Calculated properties

Ta3AlC (Pm-3m) / PET-OMAD-S (machine-learned potential) / wavenumber of the lowest-lying optical phonon at the Brillouin zone centre (negative if imaginary) 151.5 cm⁻¹
cubic SrF2 (Fm-3m), -1.2% biaxial strain in the (001) plane / PBEsol / wavenumber of the lowest-lying optical phonon at the Brillouin zone centre (negative if imaginary) 224.6 cm⁻¹ / orientation-averaged phonon thermal conductivity at 300 K 10.29 W/mK / phonon thermal conductivity perpendicular to the c-axis at 300 K 10.38 W/mK / κ$_{ph}$ ∥ c at 300 K 10.13 W/mK / Tr(κ$_L$)/3 at 300 K with zero isotopic mass variance 10.31 W/mK; vs observed: SrF2 (Fm-3m): thermal conductivity 8 W/(m K) (undoped); unstrained SrF2 (cubic, Fm-3m): thermal conductivity 8.3 W/(m K) (single crystal, 300 K)
GaAlBAs$_3$ (P3m1, No. 156) / PET-OMat-S (machine-learned potential) / wavenumber of the lowest-lying optical phonon at the Brillouin zone centre (negative if imaginary) 58.74 cm⁻¹ / orientation-averaged phonon thermal conductivity at 300 K 20.09 W/mK / phonon thermal conductivity perpendicular to the c-axis at 300 K 21.53 W/mK / κ$_{ph}$ ∥ c at 300 K 17.21 W/mK / Tr(κ$_L$)/3 at 300 K with zero isotopic mass variance 20.36 W/mK
RuAgCu$_2$ (P3m1, No. 156) / r2SCAN / wavenumber of the lowest-lying optical phonon at the Brillouin zone centre (negative if imaginary) 60.41 cm⁻¹
wurtzite InAs (P63mc), +3% biaxial strain in the (0001) plane / LAK / wavenumber of the lowest-lying optical phonon at the Brillouin zone centre (negative if imaginary) 71.28 cm⁻¹
MgZnTe$_2$ (P$\bar{4}$m2, No. 115) / PBEsol / wavenumber of the lowest-lying optical phonon at the Brillouin zone centre (negative if imaginary) 52.90 cm⁻¹ / orientation-averaged phonon thermal conductivity at 300 K 9.737 W/mK / phonon thermal conductivity perpendicular to the c-axis at 300 K 10.34 W/mK / κ$_{ph}$ ∥ c at 300 K 8.528 W/mK / Tr(κ$_L$)/3 at 300 K with zero isotopic mass variance 10.07 W/mK
AlB2-type molybdenum diboride, at 5 GPa / LDA / wavenumber of the lowest-lying optical phonon at the Brillouin zone centre (negative if imaginary) 307.1 cm⁻¹
MgHgSe2 (P3m1) / PBEsol / wavenumber of the lowest-lying optical phonon at the Brillouin zone centre (negative if imaginary) 31.43 cm⁻¹ / orientation-averaged phonon thermal conductivity at 300 K 2.069 W/mK / phonon thermal conductivity perpendicular to the c-axis at 300 K 2.378 W/mK / κ$_{ph}$ ∥ c at 300 K 1.451 W/mK / Tr(κ$_L$)/3 at 300 K with zero isotopic mass variance 2.093 W/mK
beta-cristobalite silica (I$\bar{4}$2d, No. 122) / PBEsol / wavenumber of the lowest-lying optical phonon at the Brillouin zone centre (negative if imaginary) 132.6 cm⁻¹
fluorite-type AuGa$_2$, at 10 GPa / r2SCAN / wavenumber of the lowest-lying optical phonon at the Brillouin zone centre (negative if imaginary) 167.4 cm⁻¹ / total EPC strength λ 0.681 / 300 K electron mean free path 9.275 nm; vs observed: AuGa2 (fluorite, Fm-3m) at ambient pressure: electron–phonon coupling constant 0.442 (single crystal, by McMillan's formula, from measured Tc, assuming mu* = 0.1)
alpha-zirconium, at 2 GPa / optB86b-vdW / wavenumber of the lowest-lying optical phonon at the Brillouin zone centre (negative if imaginary) 68.95 cm⁻¹
hexagonal germanium dioxide / PBEsol / wavenumber of the lowest-lying optical phonon at the Brillouin zone centre (negative if imaginary) 118.5 cm⁻¹ / orientation-averaged phonon thermal conductivity at 300 K 6.108 W/mK / phonon thermal conductivity perpendicular to the c-axis at 300 K 4.337 W/mK / κ$_{ph}$ ∥ c at 300 K 9.649 W/mK / Tr(κ$_L$)/3 at 300 K with zero isotopic mass variance 6.173 W/mK; vs observed: GeO2 (P42/mnm): thermal conductivity 52.9 W/(m K) (film, 1100 nm, along c, 300 K, time-domain thermoreflectance)
HfNbN (P4/nmm) / PBEsol / wavenumber of the lowest-lying optical phonon at the Brillouin zone centre (negative if imaginary) 121.3 cm⁻¹ / phonon-limited basal-plane resistivity at 300 K 21.48 uOhm cm / phonon-limited electrical resistivity ρ$_c$ at 300 K 34.22 uOhm cm / total EPC strength λ 0.510 / 300 K electron mean free path 5.628 nm
SrWS$_4$ (I4$_1$/a, No. 88) / PBE / wavenumber of the lowest-lying optical phonon at the Brillouin zone centre (negative if imaginary) 30.49 cm⁻¹
C (Fd-3m), -1% biaxial strain in the (001) plane / PBE / wavenumber of the lowest-lying optical phonon at the Brillouin zone centre (negative if imaginary) 1308 cm⁻¹ / average electronic part of the relative permittivity 5.831 / static refractive index n(0) averaged over directions 2.415 / double refraction (n$_e$ − n$_o$) 0.029; vs observed: unstrained C (diamond, Fd-3m): electronic permittivity 5.7, refractive index 2.419 (298 K); unstrained C (graphite, P63/mmc): size of the birefringence 0.5 (single crystal)
wurtzite ZnSe (P63mc), +1.2% biaxial strain in the (10-10) plane / PBE / wavenumber of the lowest-lying optical phonon at the Brillouin zone centre (negative if imaginary) 52.97 cm⁻¹
InBNAs (R3m, No. 160), fixed InBNP cell / PBEsol / wavenumber of the lowest-lying optical phonon at the Brillouin zone centre (negative if imaginary) 100.2 cm⁻¹
Ge$_5$Si (Imm2, No. 44), -2% uniaxial deformation along [100] / PET-MAD-S 1.6 (machine-learned potential) / wavenumber of the lowest-lying optical phonon at the Brillouin zone centre (negative if imaginary) 80.86 cm⁻¹
AlB2-type tantalum diboride, (11$\bar{2}$0)-plane biaxial strain: -2% / r2SCAN / wavenumber of the lowest-lying optical phonon at the Brillouin zone centre (negative if imaginary) 401.0 cm⁻¹ / total EPC strength λ 0.987 / 300 K electron mean free path 6.540 nm
Ga$_5$PAs$_4$ (R3m, No. 160) / PET-MAD-S 1.6 (machine-learned potential) / wavenumber of the lowest-lying optical phonon at the Brillouin zone centre (negative if imaginary) 45.52 cm⁻¹
2H-aluminum nitride, (0001)-plane biaxial strain: +2% / PBEsol / wavenumber of the lowest-lying optical phonon at the Brillouin zone centre (negative if imaginary) 241.1 cm⁻¹ / orientation-averaged phonon thermal conductivity at 300 K 253.0 W/mK / phonon thermal conductivity perpendicular to the c-axis at 300 K 257.7 W/mK / κ$_{ph}$ ∥ c at 300 K 243.7 W/mK / Tr(κ$_L$)/3 at 300 K with zero isotopic mass variance 253.2 W/mK; vs observed: unstrained AlN (wurtzite, P63mc): thermal conductivity 2.85 W/(cm K) (300 K, highest measured value), thermal conductivity 180 W/(m K) (ceramic)
LiBSiO$_4$ (I$\bar{4}$, No. 82) / PBEsol / wavenumber of the lowest-lying optical phonon at the Brillouin zone centre (negative if imaginary) 259.8 cm⁻¹ / orientation-averaged phonon thermal conductivity at 300 K 24.96 W/mK / phonon thermal conductivity perpendicular to the c-axis at 300 K 25.28 W/mK / κ$_{ph}$ ∥ c at 300 K 24.33 W/mK / Tr(κ$_L$)/3 at 300 K with zero isotopic mass variance 25.44 W/mK
lithium fluoride (LiF) (I4/mmm, No. 139) / rev-vdW-DF2 / wavenumber of the lowest-lying optical phonon at the Brillouin zone centre (negative if imaginary) 172.9 cm⁻¹
calcium carbide (CaC$_2$) (I4/mmm, No. 139) / PBEsol / wavenumber of the lowest-lying optical phonon at the Brillouin zone centre (negative if imaginary) 234.0 cm⁻¹
B1 lead selenide, under biaxial strain of -2.4% in the (001) plane, other dimensions fixed / LDA / wavenumber of the lowest-lying optical phonon at the Brillouin zone centre (negative if imaginary) 37.99 cm⁻¹
CuCdZn4O6 (Cm) / SevenNet-l3i5 (machine-learned potential) / wavenumber of the lowest-lying optical phonon at the Brillouin zone centre (negative if imaginary) 55.87 cm⁻¹
In$_2$GaYN$_4$ (I$\bar{4}$, No. 82) / SevenNet-l3i5 (machine-learned potential) / wavenumber of the lowest-lying optical phonon at the Brillouin zone centre (negative if imaginary) 123.4 cm⁻¹
KYS$_2$ (R$\bar{3}$m, No. 166) / PBEsol / wavenumber of the lowest-lying optical phonon at the Brillouin zone centre (negative if imaginary) 106.7 cm⁻¹ / orientation-averaged phonon thermal conductivity at 300 K 4.938 W/mK / phonon thermal conductivity perpendicular to the c-axis at 300 K 5.961 W/mK / κ$_{ph}$ ∥ c at 300 K 2.893 W/mK / Tr(κ$_L$)/3 at 300 K with zero isotopic mass variance 4.977 W/mK
Zr$_2$CB (P$\bar{3}$m1, No. 164) / r2SCAN / wavenumber of the lowest-lying optical phonon at the Brillouin zone centre (negative if imaginary) 209.1 cm⁻¹
dicalcium nitride (Ca$_2$N) (R$\bar{3}$m, No. 166), (0001)-plane biaxial strain: +1.5% / revPBE / wavenumber of the lowest-lying optical phonon at the Brillouin zone centre (negative if imaginary) 160.6 cm⁻¹
AuIn$_2$ (Fm$\bar{3}$m, No. 225), (111)-plane biaxial strain: +3% / PBE / wavenumber of the lowest-lying optical phonon at the Brillouin zone centre (negative if imaginary) 90.34 cm⁻¹
defect chalcopyrite cadmium gallium selenide / PBEsol / wavenumber of the lowest-lying optical phonon at the Brillouin zone centre (negative if imaginary) 63.57 cm⁻¹ / orientation-averaged phonon thermal conductivity at 300 K 4.495 W/mK / phonon thermal conductivity perpendicular to the c-axis at 300 K 4.182 W/mK / κ$_{ph}$ ∥ c at 300 K 5.121 W/mK / Tr(κ$_L$)/3 at 300 K with zero isotopic mass variance 4.582 W/mK